Formula	Space group	Case	Theory	Remark	Result	observed
cubic InPd$_{2}$Zr	Fm-3m	-	PBEsol+DMFT	-	γ 6.520 mJ/(mol K²)	-
La2Zn4Al3Sn	P-4m2	-	r²SCAN	-	E above hull 34 meV atom⁻¹; cohesive energy per atom 3.25 eV/atom; density of states at the Fermi energy 0.29 per eV per atom; bare electronic specific heat coefficient γ 6.7 mJ/(mol K²); density 5.93 g cm⁻³; formation energy E$_{f}$ calculated with spin–orbit coupling (SOC) -0.470 eV/atom	-
tetragonal Co$_{2}$NbSc	P4/mmm	-	r²SCAN	-	E above hull 0.0 meV atom⁻¹; cohesive energy per atom 5.21 eV/atom; density of states at the Fermi energy 0.53 per eV per atom; bare electronic specific heat coefficient γ 4.96 mJ/(mol K²); density 7.01 g cm⁻³	-
rhombohedral Fe$_{9}$ZrSc$_{2}$	R-3m	-	r²SCAN	-	E above hull 46 meV atom⁻¹; cohesive energy per atom 4.75 eV/atom; density of states at the Fermi energy 0.54 per eV per atom; bare electronic specific heat coefficient γ 15.4 mJ/(mol K²); density 6.67 g cm⁻³	-
YFeAl4	P21/m	-	r²SCAN	-	E above hull 98 meV atom⁻¹; cohesive energy per atom 4.20 eV/atom; density of states at the Fermi energy 0.33 per eV per atom; bare electronic specific heat coefficient γ 4.62 mJ/(mol K²); density 4.02 g cm⁻³	-
Mn3Si	Pm-3n	-	PBEsol+DMFT	-	γ 34.264 mJ/(mol K²)	Mn3Si (Fm-3m): Sommerfeld coefficient = 68.8 mJ/(mol K²) (roughly, at low temperatures, from the heat capacity, on a polycrystal)
monoclinic CaGeSiO$_{5}$	C2/c	-	r²SCAN	-	C$_{v}$(50 K) 11.2 J/(mol K); C$_{v}$(100 K) 44.0 J/(mol K); C$_{v}$(200 K) 101.6 J/(mol K); C$_{v}$(298 K) 135.2 J/(mol K); C$_{v}$(600 K) 176.8 J/(mol K); C$_{v}$(1000 K) 190.4 J/(mol K)	-
orthorhombic Pt$_{8}$Sr$_{2}$P	Amm2	-	r²SCAN	-	E above hull 0.0 meV atom⁻¹; cohesive energy per atom 5.56 eV/atom; density of states at the Fermi energy 0.40 per eV per atom; bare electronic specific heat coefficient γ 10.4 mJ/(mol K²); density 14.33 g cm⁻³; formation energy E$_{f}$ calculated with spin–orbit coupling (SOC) -0.752 eV/atom	-
Sn6SbAs2Te3	C2/m	-	r2SCAN+rVV10	-	E above hull 40 meV atom⁻¹; cohesive energy per atom 3.24 eV/atom; density of states at the Fermi energy 0.53 per eV per atom; bare electronic specific heat coefficient γ 15.1 mJ/(mol K²); density 6.76 g cm⁻³; formation energy E$_{f}$ calculated with spin–orbit coupling (SOC) -0.130 eV/atom	-
rhombohedral ZnAg$_{3}$Mg$_{4}$	R-3m	-	r²SCAN	-	E above hull 16 meV atom⁻¹; cohesive energy per atom 2.29 eV/atom; density of states at the Fermi energy 0.26 per eV per atom; bare electronic specific heat coefficient γ 4.96 mJ/(mol K²); density 5.65 g cm⁻³	-
tetragonal RuTa$_{2}$	I4/mmm	(001) surface plane, film thickness 9.7 Å	PBEsol+DMFT	-	γ 8.826 mJ/(mol K²)	-
Sr5Al5Si	P-6m2	-	r²SCAN	-	E above hull 33 meV atom⁻¹; cohesive energy per atom 3.18 eV/atom; density of states at the Fermi energy 0.36 per eV per atom; bare electronic specific heat coefficient γ 9.5 mJ/(mol K²); density 3.25 g cm⁻³	-
amorphous hafnium lutetium oxide (Hf$_{0.82}$Lu$_{0.18}$O$_{1.91}$)	-	-	r2SCAN+rVV10	a learned potential made the glass	vibrational entropy at 300 K 2.51 k_B per atom; E$_{ZPE}$ 65.8 meV atom⁻¹	-
VO2	P63mc	-	PBEsol+DMFT	-	γ 32.16 mJ/(mol K²)	-
α-PbO2-type magnesium fluoride (MgF2)	-	-	r²SCAN	-	C$_{v}$(50 K) 4.8 J/(mol K); C$_{v}$(100 K) 21.3 J/(mol K); C$_{v}$(200 K) 48.0 J/(mol K); C$_{v}$(298 K) 60.0 J/(mol K); C$_{v}$(600 K) 70.5 J/(mol K); C$_{v}$(1000 K) 73.2 J/(mol K)	MgF2 (P42/mnm): heat capacity = 61.54 J/(mol K) (298.15 K)
tetragonal Bi$_{2}$Ti$_{2}$Sr$_{2}$OF$_{2}$	I4/mmm	(100) surface plane, film thickness 4.1 Å	PBEsol+DMFT	-	γ 44.613 mJ/(mol K²)	-